When KLaSnSe4 [P21] is calculated with r2SCAN meta-GGA, the formation energy per atom is -1.4 eV per atom. We ran HSE06 hybrid DFT on Na4BeAs2 [R-3m] and found that its calculated E_gap is 1.3 eV. We ran phonons alone in r²SCAN, at 300 K on Y3Se4 [Pm-3m] and found that its electron mean free path λ at 300 K (r2SCAN) is 9.1 nm. We ran DFT-LDA on rock-salt LaS [Fm-3m] and found that its DOS within ~0.2 eV of EF is 0.543 states/eV per atom, its ⟨vF⟩ is 7.233 10⁵ m/s, its GH is 44.76 GPa, its Young's modulus (Voigt–Reuss–Hill average) is 116.2 GPa, its C11 is 236.7 GPa and its C12 is 25.38 GPa. When Ca2AsBr [R-3m] (on the lattice of Ca2AsI) is calculated with DFT (PBEsol), the lowest zone-centre optic mode frequency (negative when imaginary) is 37.26 1/cm, the mean clamped-ion dielectric constant is 5.891 and the mean long-wavelength refractive index is 2.427. In the lab, HgIBr (alloy, Cmc21) shows a band gap of 2.7 eV (approximate absorption edge from UV-vis diffuse reflectance). We ran HSE06+D3 on HgIBr [Cmc21] and found that its calculated E_gap is 3.0 eV. We ran DFT (PBEsol) on Rb2TlIBr2 [P-3m1] and found that its pressure coefficient of the mean refractive index is 48.91 10⁻³ per GPa, its largest stress-optical coefficient is 141.11 per TPa and its largest longitudinal-mode acousto-optic figure of merit is 365.65 10⁻¹⁵ s³/kg. We ran DFT-LDA on Mg4PbGe [P4/mmm] and found that its energy of mixing ΔE_mix (reference states: Mg2Pb and Mg2Ge, both in space group Fm-3m) is 19.5 meV/atom. In experiments on TiAl3 (I4/mmm), the shear modulus is 93 GPa (tI8, polycrystal, average of single-crystal constants), the Young's modulus is 215.7 GPa (D0_22), the C11 is 217.7 GPa (tetragonal, single crystal) and the C12 is 57.7 GPa (tetragonal, single crystal). We ran DFT (PBEsol) on D022 TiAl3 [I4/mmm] and found that its DOS within ~0.2 eV of EF is 0.430 states/eV per atom, its ⟨vF⟩ is 4.644 10⁵ m/s, its GH is 92.07 GPa, its Young's modulus (Voigt–Reuss–Hill average) is 216.7 GPa, its C11 is 201.9 GPa and its C12 is 90.08 GPa. As measured, AlAg (R-3m) has a volume of 17.18 Å³/atom (diffraction). We ran r2SCAN meta-GGA on AlAg [P4/nmm] and found that its volume per atom is 17 Å3/atom. We ran r²SCAN+rVV10 on KTaWO6 [Ima2] and found that its ρ_calc is 5.94 g cm⁻³, its energy above the convex hull of competing phases is 8 meV/atom and its cohesive energy of the solid is 6.57 eV per atom. We ran DFT (PBEsol) on a substitutional Sb impurity at the Si site in CrB-type CaSi (12.5% Sb doping) (remark: doubtful: the average over energy may be far from the value at the Fermi level itself, and can even change the other way) and found that its DOS within ~0.4 eV of EF is 0.459 states/eV per atom. When AcThPTe [R3m] is calculated with r2SCAN meta-GGA, the ρ_calc is 8.22 g cm⁻³, the energy above the convex hull of competing phases is 73 meV/atom, the cohesive energy of the solid is 5.46 eV per atom and the Fermi-level density of states is 0.30 per eV per atom. We ran PET-MAD, in a cluster expansion on structures that the potential relaxed and DFT didn't on Hf3Zr3TcSb2 [P-62m] (pair: Hf Zr) and found that its critical temperature for disordering predicted by a machine-learned interatomic potential's cluster expansion is 1310 K, its proportion of antisites at 1000 K predicted by a cluster expansion of machine learning interatomic potential energies is 14.2 % and its ordering energy ΔE_ord (CE trained on ML potential energies) is 52 meV/atom. We ran r²SCAN+U on Fe4O(BO3)3 [P3] and found that its ρ_calc is 3.48 g cm⁻³ and its energy above the convex hull of competing phases is 42 meV/atom. We ran r2SCAN meta-GGA on AgScS2 [R-3m] and found that its volume per atom is 23 Å3/atom. We ran r2SCAN meta-GGA on SrNi [P63/mmc] and found that its volume per atom is 26 Å3/atom. We ran DFT-LDA on LiPd2Sn [Fm-3m] and found that its DOS within ~0.2 eV of EF is 0.389 states/eV per atom and its ⟨vF⟩ is 8.766 10⁵ m/s. When Y3Al [Pm-3m] is calculated with DFT (PBEsol), the ρ_calc is 4.66 g cm⁻³ and the Fermi-level density of states is 1.26 per eV per atom. In the lab, SrCl2 (Fm-3m) shows a formation enthalpy of -828.4 kJ/mol (298 K). We ran DFT (PBEsol) on fluorite-type SrCl2 [Fm-3m] and found that its formation energy per atom is -2.6 eV per atom. We ran r2SCAN meta-GGA on BaSrIrH5 [P-4m2] and found that its electronic dielectric permittivity εel (r2SCAN meta-GGA) is 6.72. When Gd3FeAl5 [C2/m] is calculated with r2SCAN meta-GGA, the volume per atom is 20 Å3/atom. When CaC6 [P6/mmm] is calculated with DFT (PBEsol), the ω_log is 24.4 meV, the London magnetic penetration depth of the defect-free crystal is 46 nm, the clean-limit coherence length is 34 nm, the Fermi-surface variation of the superconducting energy gap Δ is 45 %, the product λ⟨ω²⟩ of EPC constant and mean square phonon frequency is 4248 meV² and the defect-free depairing current density jdp is 137 MA/cm². We ran PBEsol+DMFT at 600 K, paramagnetic on LiV2O4 [Fd-3m] (double counting: following, kelvin: 600) and found that its DMFT-calculated electronic gap of the paramagnet is 0.0 eV.